Q: What does DFT (r2SCAN) give for PtBeSi (space group Pnma)?
A: The Fermi-level density of states g(EF) in the presence of SOC is 0.16 per eV per atom and the cohesive energy per atom with spin-orbit coupling (SOC) is 5.08 eV/atom.

Task: estimate the DFT (r2SCAN) result for CsBa₅Ta₄Nb₂O₁₈ (space group P4/mmm).
Answer: magnetic moment per atom 0.00 Bohr magnetons per atom

Q: What does DFT (r2SCAN) give for Cs₃Pu(PO₄)₂ (space group C2/m)?
A: The magnetic moment per atom is 0.36 Bohr magnetons per atom.

Q: What does DFT (r2SCAN) give for ErBO₃ (space group C2/c) (T = 600 K)?
A: The median phonon mean free path for heat conduction is 39 nm, the median group velocity of heat-carrying phonons is 3.6 km s⁻¹ and the median heat-carrier lifetime is 9.2 ps.

Task: estimate the r²SCAN+rVV10 result for Sr₃PbH₂ (space group Cmcm).
Answer: energy above the convex hull 0.0 meV per atom, E_coh per atom 2.97 eV/atom, volumetric mass density 4.84 g/cc and formation enthalpy with spin-orbit coupling -0.708 eV/atom

Task: estimate the DFT (r2SCAN) result for the (001) surface of TbRu2Ge2 (space group I4/mmm) (ending in Tb over Ge and, on the other side, ending in Ge over 2 Ru).
Answer: surface energy γ̄ (mean of top and bottom surfaces) 1.36 J/m^2 and mean direction-averaged surface stress (tensile positive) 0.4 N/m

Q: What does DFT (r2SCAN) give for copper incorporated on the platinum sublattice (CuPt) in WPt₄ (space group C2/m) (site fraction 1/24)?
A: The near-Fermi-level density of states (DOS, window half-width ≈ 0.4 eV) is 0.713 states/eV per atom.

Q: What does DFT (r2SCAN) give for BaPb₂IF₅ (space group P4/nmm)?
A: The rms displacement of F along c at 298 K is 0.137 Å and the rms displacement of F perpendicular to c at 298 K is 0.141 Å.

Q: What does DFT (r2SCAN) give for LaPt (space group Cmcm)?
A: The Eliashberg coupling constant λ is 0.45, the relative contribution of the three lowest phonon branches to λ is 41 %, the superconducting critical temperature Tc is 0.35 K, the anisotropic superconducting transition temperature is 0.37 K, the critical temperature Tc estimated with McMillan's equation is 0.40 K and the Allen–Dynes Tc is 0.41 K.

Task: estimate the r²SCAN shifted to the HSE06 gap result for Li5AlSi2O8 (space group C2).
Answer: absorption threshold for vertical transitions at α = 1 μm⁻¹ 7.08 eV, calculated onset–gap separation (E_onset − E_gap) 0.49 eV, absorption threshold for vertical transitions at α = 10 μm⁻¹ 8.20 eV, direct optical absorption coefficient α at λ = 589 nm 0.00 per μm and ideal solar cell efficiency for a 0.5 μm thick absorber with direct absorption only 0.0 %

Q: What does r²SCAN with spin–orbit coupling give for conduction electrons in SrCuSb (space group P6₃/mmc) (remark: The undoped crystal's own electrons and holes change the coefficient by 10 μV/K or more up to 10²⁰ per cm³ at 300 K, up to 10²⁰ at 600 K and up to 10²¹ at 900 K, and the second set's often at heavier doping and lower temperature too. Those values, of which some even have their sign reversed, hang on the overlap, and on giving electrons and holes the same relaxation time. r2SCAN can close a real gap. HSE06 gives these bands a gap of 0.23 eV)?
A: The peak τ-scaled power factor σS²/τ at 300 K is 26 ×10¹⁰ W/(m K² s), the peak τ-scaled power factor σS²/τ at 600 K is 71 ×10¹⁰ W/(m K² s) and the peak τ-scaled power factor σS²/τ at 900 K is 99 ×10¹⁰ W/(m K² s).

Task: estimate the PET-OMAD-S (machine-learned potential) result for In₂TeS₅ (space group P1).
Answer: G_Hill 10.27 GPa, polycrystalline Young's modulus (Hill) 26.21 GPa, Poisson's ratio from the Hill-averaged bulk and shear moduli 0.276, polycrystalline P-wave velocity 2.913 km s⁻¹, transverse wave speed cT in a polycrystalline solid 1.621 km s⁻¹ and θD from elastic constants 178.1 K

Task: estimate the DFT (r2SCAN) result for Y₁₂Co₆Bi (space group Im-3).
Answer: number of electrons outside the atoms per formula unit 1.43

Q: What does DFT (r2SCAN) give for the (02-21) WB₆O₁₂ surface (space group R-3)?
A: The E_surf is 0.41 J/m^2.

Task: estimate the r²SCAN+U shifted to the HSE06 gap result for Mg₂CrTaO₆ (space group P2₁/m).
Answer: refractive index at 589 nm for light polarized along b 2.08, n (λ = 589 nm, E at 33° to a) 2.10 and n (λ = 589 nm, E at 32° to c) 2.12

Q: What does r²SCAN+rVV10 give for Mg₃Sb₂ (space group P-3m1)?
A: The modulus of rigidity is 20.7 GPa, the Young's modulus E is 54.2 GPa, the Poisson ratio is 0.31, the volumetric mass density is 4.05 g/cc, the K is 47.2 GPa and the universal anisotropy index A^U is 1.0.
As measured, it has a shear modulus of 15.7 GPa (resonant ultrasound spectroscopy), a Young's modulus of 41 GPa (approximate value), a density of 3.99 g/cm³ (hexagonal, 298 K) and a bulk modulus of 38 GPa (trigonal CaAl2Si2-type, 300 K, equation of state fit to powder XRD).

Task: estimate the r²SCAN+rVV10 result for a tetragonal Mo₂B(001)/tetragonal WO₃(001) stack (remark: this method failed a lab check: work of separation).
Answer: work of separation W_sep 2.01 J/m^2

Task: estimate the DFT (r2SCAN) result for SrPt₂GaGe (space group P4/nmm).
Answer: avg. Bader charge (Sr) 1.44 e, avg. Bader charge (Pt) -1.13 e, avg. Bader charge (Ga) 0.51 e and avg. Bader charge (Ge) 0.31 e

Q: What does DFT (r2SCAN) give for LaScPd (space group P4/nmm)?
A: The cell volume per atom is 25.2 Å³ per atom.

Task: estimate the r²SCAN with HSE06 band edges result for beryllium incorporated on the boron sublattice (BeB) in ScIn(BO₃)₂ (space group R-3) (under the most favorable growth conditions for the defect) (remark: further charges may be stable).
Answer: E_form at the VBM (q = +1) 2.64 eV, E_form at the VBM (q = 0) 2.20 eV and E_form at the VBM (q = -1) 3.66 eV

Q: What does DFT (r2SCAN) give for Ta₄AuC₂P (space group P-6m2)?
A: The energy width ΔE of the hyperbolic window is 0.00 eV and the average interband ε₂ between 800 and 2500 nm is 39.

Task: estimate the DFT (r2SCAN) result for MgZn7O8 (space group Cm).
Answer: phonon free energy at 50 K 61 meV per atom, phonon free energy at 100 K 59 meV per atom, phonon free energy at 200 K 49 meV per atom, phonon free energy at 298 K 31 meV per atom, phonon free energy at 600 K -61 meV per atom and phonon free energy at 1000 K -239 meV per atom

Task: estimate the PET-MAD-S 1.6 (machine-learned potential) result for MgBePb4S6 (space group Cm) (remark: without LO-TO splitting).
Answer: maximum zone-center phonon frequency (no LO-TO splitting) 521 1/cm

Q: What does r²SCAN+rVV10 give for melt-quenched amorphous Hf₀.₇Al₀.₂₃Ta₀.₀₇Ox (remark: a learned potential made the glass)?
A: The specific mass is 8.12 g/cc.

Q: What does DFT (r2SCAN) give for Fe2Ni7 (space group P-31m)?
A: The near-Fermi-level density of states (DOS, window half-width ≈ 0.4 eV) is 0.894 states/eV per atom, the DOS spin polarization near EF is -64.54 % and the largest atomic spin magnetic moment is 2.996 μB.

Q: What does r²SCAN+rVV10 give for BaYAuSe₃ (space group P2₁/m)?
A: The nearest-neighbour bond length d(Au–Se) is 2.64 Å, the nearest-neighbour bond length d(Y–Se) is 2.84 Å and the nearest-neighbour bond length d(Ba–Se) is 3.25 Å.

Task: estimate the r²SCAN+rVV10 with HSE06 band edges result for P21/c La2Si2O7(011) on Fm-3m MgS(100).
Answer: hole barrier from La₂Si₂O₇ into MgS -1.12 eV and electron barrier from MgS into La₂Si₂O₇ 2.00 eV

Task: estimate the r²SCAN+rVV10 with HSE06 band edges result for a vertical WSe₂/MoₓW₁₋ₓS₂ (x = 0.75) heterostructure of monolayers.
Answer: electron barrier from Mo₀.₇₅W₀.₂₅S₂ into WSe₂ 0.561 eV

Task: estimate the r²SCAN+rVV10 result for KNaHgBr₄ (space group P2₁/m).
Answer: EFG tensor eigenvalue Vzz for K -1.01 ×10²¹ V/m², η of the EFG at K 0.20, K NQCC (absolute value) 1.48 MHz, frequency of the uppermost K NQR line 0.742 MHz, EFG tensor eigenvalue Vzz for Na -0.61 ×10²¹ V/m² and η of the EFG at Na 0.16

Q: What does DFT (r2SCAN) give for U₂Ta₃Ge₄ (space group Pnma)?
A: The avg. Bader charge (U) is 1.25 e, the avg. Bader charge (Ta) is 0.80 e and the avg. Bader charge (Ge) is -1.22 e.

Task: estimate the DFT (r2SCAN) result for Ti₄NbRu₃ (space group Pmmm).
Answer: ε1 at 633 nm 5.7 and absorptive part ε2 of the complex permittivity for 633 nm light 34

Task: estimate the r²SCANh result for GdPdBi (space group F-43m).
Answer: modulus of elasticity in shear (isotropic) 42.6 GPa, aggregate Young's modulus 110 GPa, isotropic Poisson's ratio 0.288, C11 142 GPa, C12 58.6 GPa and C13 58.6 GPa
Experiment gives it a Young's modulus of 102 GPa (half-Heusler, polycrystal, PEM).